First-principles data

SrFeSbO<sub>5</sub> (C2/c, monoclinic) by r2SCAN+U (remark: without LO-TO splitting) -> highest zone-center phonon frequency 813 cm⁻¹
GeTe2 (P-3m1), on the lattice of PtTe2 by HISS (remark: without LO-TO splitting) -> highest zone-center phonon frequency 191 cm⁻¹
SrAgF<sub>5</sub> (C2/c, monoclinic) by r²SCAN (remark: without LO-TO splitting) -> highest zone-center phonon frequency 523 cm⁻¹
SrNi<sub>2</sub>Sb<sub>2</sub> (I4/mmm, tetragonal) by r²SCAN (remark: has imaginary modes; without LO-TO splitting) -> highest zone-center phonon frequency 212 cm⁻¹
Cu<sub>2</sub>CdSiSTe<sub>3</sub> (Cm, monoclinic) by SevenNet-0 (machine-learned potential) (remark: without LO-TO splitting) -> highest zone-center phonon frequency 443 cm⁻¹
TiPd<sub>8</sub> (I4/mmm, tetragonal) by PBEsol (remark: without LO-TO splitting) -> highest zone-center phonon frequency 217 cm⁻¹
AgPSe<sub>2</sub> (R-3m, rhombohedral) by MACE-MPA-0 (machine-learned potential) (remark: without LO-TO splitting) -> highest zone-center phonon frequency 291 cm⁻¹
NaCaCdInBr<sub>6</sub> (R3, rhombohedral) by PBEsol (remark: without LO-TO splitting) -> highest zone-center phonon frequency 190 cm⁻¹
Ti<sub>2</sub>NiAl<sub>3</sub> (R-3m, rhombohedral), same cell size and shape as Ti<sub>2</sub>PdAl<sub>3</sub> by HSE06 (remark: doubtful: a missing or small moment may come from starting with too little spin, or none; without LO-TO splitting) -> highest zone-center phonon frequency 495 cm⁻¹
zincblende SiGe (F-43m, cubic), (111)-plane biaxial strain: +2.4% by PBEsol (remark: without LO-TO splitting) -> highest zone-center phonon frequency 400 cm⁻¹ [measured: Si0.5Ge0.5 (diamond-type random alloy, Fd-3m): highest zone-centre phonon = 490 cm⁻¹ (film, 300 K, Raman scattering)]
Sc5Sb4S (I4/mmm) by PET-OMat-S (machine-learned potential) (remark: without LO-TO splitting) -> highest zone-center phonon frequency 299 cm⁻¹
PtNi2CuTi4 (P4mm) by HSE06 (remark: without LO-TO splitting) -> highest zone-center phonon frequency 289 cm⁻¹